Computed values

Formula; Symmetry; System; expt.; Theory; Remark; Result
monoclinic C₁₁H₁₄BrKN₄O₂Pt; C2/m, #12; -; -; r2SCAN+rVV10; -; "unsigned quadrupole coupling constant (QCC) of O 9.64 MHz; maximum oxygen nuclear quadrupole resonance (NQR) frequency 2.72 MHz; Br-site Vzz 1.26 ×10²¹ V/m²; electric field gradient asymmetry η at the bromine nucleus 0.20; unsigned quadrupole coupling constant (QCC) of Br 9.37 MHz; maximum bromine nuclear quadrupole resonance (NQR) frequency 4.72 MHz"
YV₀.₃₇₅Ti₀.₆₂₅O₃; Pnma, #62; disordered solid solution; -; r2SCAN+U; -; "mean nearest-neighbour Ti–O distance 2.01 Å; mean nearest-neighbour V–O distance 2.09 Å"
rhombohedral K₃Li₃MgBr₈; R3̄m, #166; -; -; r2SCAN+rVV10 shifted to the HSE06 gap; -; "direct-transition absorption onset at α = 1 × 10⁴ cm⁻¹ 5.49 eV; theoretical optical absorption onset relative to Eg 0.03 eV; direct-transition absorption onset at α = 10 × 10⁴ cm⁻¹ 6.47 eV; α_direct at λ = 589 nm 0.00 per μm; limiting efficiency of a 0.5-micrometre-thick solar cell based on the direct absorption spectrum 0.0 %"
Sr2MnS3; Pnma; at 300 K; -; r2SCAN meta-GGA; -; "lattice thermal conductivity 2.1 W/(m·K); lattice contribution to thermal conductivity in the isotopically pure limit 2.1 W/(m·K); κ_lat (grain size 100 nm) 1.6 W/(m·K); lattice heat diffusivity 1.3 mm²/s; volumetric heat capacity at constant volume 1.61 MJ/(m³ K); heat-capacity-weighted anharmonic phonon linewidth as a percentage of frequency 1.8"
monoclinic SrMg₂Ga₂N₄; Cm, #8; -; -; r2SCAN meta-GGA; -; static k value 16
orthorhombic ZrRu₆Ga₅; Cmmm, #65; -; -; r2SCAN meta-GGA; metallic, and in good metals electrons carry most of the heat; "Pugh's ductility index (B/G) 2.20; speed of sound (longitudinal) 5.82 km/s; transverse sound velocity 3.10 km/s; average speed of sound 3.46 km/s; Debye characteristic temperature 426 K; minimum lattice thermal conductivity κ_min 1.1 W/(m·K)"
PtSe₂/MoTe₂ heterobilayer; -; -; -; r2SCAN+rVV10 with HSE06 band edges; -; barrier height for electrons going from MoTe₂ to PtSe₂ -0.271 eV
trigonal Hf₃S₅Te; P3m1, #156; -; -; r2SCAN+rVV10; without LO-TO splitting; highest phonon wavenumber at q = 0 (without LO–TO splitting) 327 cm-1
D022 TaNi3; I4/mmm; +2.4% biaxial strain in the (100) plane; -; EAM (force field); -; wavenumber of the lowest-lying optical phonon at the Brillouin zone centre (negative if imaginary) 146.9 cm-1
Co3SiAl2; P4/mmm; -; -; r2SCAN meta-GGA; without LO-TO splitting; highest phonon wavenumber at q = 0 (without LO–TO splitting) 408 cm-1
monoclinic PbSi₅; C2/m, #12; -; -; DFT (PBEsol); -; B0 75 GPa
LiSc2I6; P-1; -; -; r2SCAN+rVV10; -; "electron effective mass parallel to the layers 1.5 m₀; density of states effective mass for electrons 2.4 m₀; Nc at room temperature 9.1e+19 cm⁻³; separation between the lowest conduction band and the next one of the same spin 0.04 eV; valence-band hole effective mass 13 m₀; in-plane hole mass 9.6 m₀"
SiO2; C2221; electrons; -; HSE06 with spin–orbit coupling; -; "thermoelectric power (TEP) at room temperature with doping of 1e+18 per cubic centimetre -417 uV/K; thermoelectric power (TEP) at room temperature with doping of 1e+19 per cubic centimetre -225 uV/K; thermoelectric power (TEP) at room temperature with doping of 1e+20 per cubic centimetre -74 uV/K"
Cu3Au5; P4/mmm; -; -; r2SCAN meta-GGA; -; "Cu-3d N(EF) per eV per Cu atom 0.098; Au-5d N(EF) per eV per Au atom 0.093"
KCa12Si4O18(SO4)2F; R-3m; -; -; r2SCAN meta-GGA; -; frequency of the highest polar LO mode 1169 cm-1
orthorhombic CaLuCuSe₃; Cmcm, #63; -; -; r2SCAN meta-GGA; -; "E_above_hull 3 meV/atom; cohesive energy per atom 4.67 eV/atom; crystal density 6.32 g/cm³"
beta-ReCl₄; -; -; -; r2SCAN+rVV10; -; elastic constant C46 1.1 GPa
monoclinic TaCoTe₂; P2₁/c, #14; 3 GPa; TaCoTe2 (P21/c): a = 8.152, b = 6.265, c = 7.795 Å (298 K, powder X-ray diffraction, on the paper's own axes); r2SCAN+D3(BJ); -; "lattice parameter a 7.940 Å; cell parameter along the b axis 6.188 Å; unit cell dimension c 7.638 Å; crystal density 9.829 g/cm³; ⟨dNN⟩ 2.522 Å; shortest Co–neighbor distance in the first coordination shell 2.466 Å"
Ag2PdO2; Immm; temperature: 300, bands: hse06, carriers: electrons, doping: 19; -; perturbation theory (r2SCAN); -; electronic dielectric constant supplied to AMSET 10.1
monoclinic AuTiF₆; C2/m, #12; -; -; HSE06 hybrid DFT; -; "theoretical direct band gap 3.12 eV; theoretical band gap in the presence of spin-orbit coupling 2.94 eV"
h-TbInO₃; -; calculated at 300 K; -; r2SCAN meta-GGA; -; "median phonon MFP for thermal transport 150 nm; median speed of heat-carrying phonons 2.8 km/s; median relaxation time of heat-carrying phonons 35 ps"
rhombohedral NiCo₃As₃S₅; R3, #146; -; -; r2SCAN meta-GGA; -; "modulus of rigidity (G) 82.8 GPa; E-modulus 203 GPa; Poisson's ratio 0.23; crystal density 5.90 g/cm³; bulk modulus of elasticity 124 GPa; elastic anisotropy (universal index) 0.13"
trigonal RbMgAsI₆; P312, #149; V_I defect, μi fixed by the host's decomposition phases; -; r2SCAN+rVV10 with HSE06 band edges; -; "defect formation energy of the +1 charge state for EF at the valence band edge -0.39 eV; defect formation energy of the 0 charge state for EF at the valence band edge 1.16 eV; defect formation energy of the -1 charge state for EF at the valence band edge 3.46 eV"
monoclinic Mg₃Al₁₄O₂₄; Cm, #8; V_O defect, 2a site at (0.27, 0, 0.63); -; r2SCAN with HSE06 band edges; further charges may be stable; "number of unpaired spins in charge state +2 0.00; number of unpaired spins in charge state +1 1; number of unpaired spins in charge state 0 0.00"